At the PBE level, a (010)-oriented Ti3CoPd2Ge3 surface (Amm2, #38) (5.7 Å film) shows an average DOS within approximately ±0.2 eV of the Fermi level of 0.962 states/eV per atom.
According to PBE, the (110) surface of La2Tl (I4/mmm) has an E_surf of 0.8 J m⁻².
According to r2SCAN+rVV10, Cs3AuO (R3c, #161) has a magnetic moment of 0.0 μB/atom.
According to r2SCAN+rVV10, NaCu4As2 (R-3m, #166) has a calculated density of 6.38 g/cm^3, a cohesive energy E_c of 3.58 eV atom⁻¹ and a total DOS at the Fermi energy of 0.28 per eV per atom.
According to r2SCAN+rVV10, In(NO3)2F (P-1, #2) has a formation enthalpy of -0.9 eV atom⁻¹.
According to HSE06, BeCN2 (I-42d, #122) has a calculated lowest direct bandgap of 5.86 eV.
At the r2SCAN+rVV10 level, Lu2BiO2 (I4/mmm) shows a magnetic moment of 0.0 μB/atom.
According to a calculation of effective masses (r2SCAN on HSE06's structure, without spin-orbit coupling), KLuSe2 (R-3m) has a ⟨m_h*⟩ of 0.68 m_e, a conduction-band density of states effective mass of 1.41 m_e, a minimum directional electron effective mass of 0.45 m_e, a heaviest principal electron mass of 0.77 m_e, a CB to CB+1 separation ΔE at the CBM k-point of 2.32 eV and a density of states effective mass of holes m_dh of 1.41 m_e.
At the PBEsol level, marcasite-type OsP2 (Pnnm, #58) shows a lowest optical-branch frequency at the BZ center (negative for an imaginary mode) of 155.6 cm-1, a lattice thermal conductivity (κ_xx + κ_yy + κ_zz)/3 at 300 K of 43.99 W/(m·K) and a directionally averaged lattice thermal conductivity at 300 K without isotope scattering of 44.94 W/(m·K).
According to r2SCAN+U, FePO4 (Cc, #9) has a calculated lowest direct bandgap of 3.27 eV.
At the r2SCAN+rVV10 level, TiBF (Cmcm) shows a magnetic moment of 0.0 μB/atom.
At the r²SCAN level, KAuC2 (P4/mmm, #123) shows a calculated density of 4.60 g/cm^3 and a cohesive energy E_c of 4.75 eV atom⁻¹.
At the r2SCAN+rVV10 level, KCN (Imm2, #44) shows a calculated density of 1.64 g/cm^3, an energy above the lowest-energy combination of other phases of 147 meV/atom and a cohesive energy E_c of 4.86 eV atom⁻¹. Experiment gives KCN (Fm-3m) a density of 1.55 g/cm³.
At the r²SCAN level, costibite CoSbS shows a formation enthalpy of -0.4 eV atom⁻¹.
According to r²SCAN, KPdPb (P21/m) has a calculated bandgap energy of 0.0 eV.
According to r²SCAN, Fe4Co5Ge3 (Pmmm) has a largest local moment of 3.07 Bohr magnetons, a saturation magnetisation μ_0M_s of 1.45 T, a magnitude of the spin polarization at the Fermi level of 45 % and a ferromagnetic stabilization energy relative to the lowest competing magnetic order of 99 meV per magnetic atom.
At the PBE+U level, Eu4TlAl (F-43m, #216) shows a magnetic moment of 5.0 μB/atom.
According to PET-MAD-S 1.6+D3(BJ) (machine-learned potential), an isolated sheet of Ga2TeSe (R3m, #160) (1 layer) has an energy of cleavage of 0.3 J m⁻².
According to PBEsol, the (101) surface of RbFe2As2 (I4/mmm) (7.2 Å film) has a work function Φ of 3.8 eV.
According to PET-OMAD-S (machine-learned potential), quartz (SiO2) (P3_221, #154) (remark: without LO-TO splitting) has a highest Γ-point phonon frequency of 1124 cm-1. As measured, SiO2 (P3221) has a highest zone-centre phonon of 1157 cm⁻¹ (1.5 K, infrared reflectivity fit).
At the r²SCAN level, RbFeO2 (I-42d) shows a calculated density of 4.29 g/cm^3, an energy above the lowest-energy combination of other phases of 5 meV/atom and a cohesive energy E_c of 4.56 eV atom⁻¹.
According to GW (G0W0 from r2SCAN), Na2WO4 (Fd-3m) has a calculated bandgap energy of 7.9 eV.
At the GW (G0W0 from r2SCAN) level, NaLaS2 (P6_3/mmc, #194) shows a calculated bandgap energy of 3.6 eV.
According to r²SCAN, HgAlP3O9 (P-6c2, #188) has a r2SCAN high-frequency relative permittivity of 2.84.
According to r²SCAN, ScIrSi2 (Pnma, #62) has a formation enthalpy of -0.9 eV atom⁻¹.
At the r²SCAN level, AgAs2O6 (C2/m) shows a calculated density of 5.93 g/cm^3 and a cohesive energy E_c of 3.89 eV atom⁻¹.
According to r2SCAN+rVV10, tetragonal TlReO4 has a formation enthalpy of -1.7 eV atom⁻¹.
At the a calculation of effective masses (r2SCAN on HSE06's structure, without spin-orbit coupling) level, Sr2AlSbO6 (R3, #146) shows a hole effective mass in the lightest direction of 3.01 m_e, a m_h* along the heaviest direction of 5.72 m_e, a splitting between the top two valence bands at the VBM of 0.24 eV, a minimum energy separation to the next conduction band for states near the CBM of 2.84 eV and a minimum VB1–VB2 splitting over states near the VBM of 0.06 eV.
At the PBE level, Pt (Fm-3m) shows an average DOS within approximately ±0.2 eV of the Fermi level of 1.886 states/eV per atom, a Fermi velocity averaged over the Fermi surface of 4.046 10⁵ m/s, a G_VRH of 55.07 GPa, an E_VRH of 153.9 GPa, an elastic stiffness coefficient c11 of 309.1 GPa and an elastic stiffness coefficient c12 of 221.2 GPa. When Pt (Fm-3m) is measured, the shear modulus is 61 GPa (fcc, commercial purity), the Young's modulus is 168 GPa (fcc), the C11 is 348.7 GPa (single crystal, 300 K, inelastic X-ray scattering) and the C12 is 254 GPa (extrapolated to 0 K).
At the a thermal average over PBEsol's bands (fitted to HSE06's, with spin-orbit coupling) level, 6R-PbI2 (carriers: electrons) shows an electron conductivity effective mass (HSE06) of 0.447 m_e.
According to r²SCAN, WTe2 (P-6m2, #187) has a conduction-band density of states effective mass of 1.82 m_e, a minimum directional electron effective mass of 0.52 m_e, a heaviest principal electron mass of 0.63 m_e, a CB to CB+1 separation ΔE at the CBM k-point of 0.90 eV, a density of states effective mass of holes m_dh of 1.29 m_e and a hole effective mass in the lightest direction of 0.49 m_e.
According to r2SCAN+rVV10, CaPdCl6 (R-3) has a formation enthalpy of -1.4 eV atom⁻¹.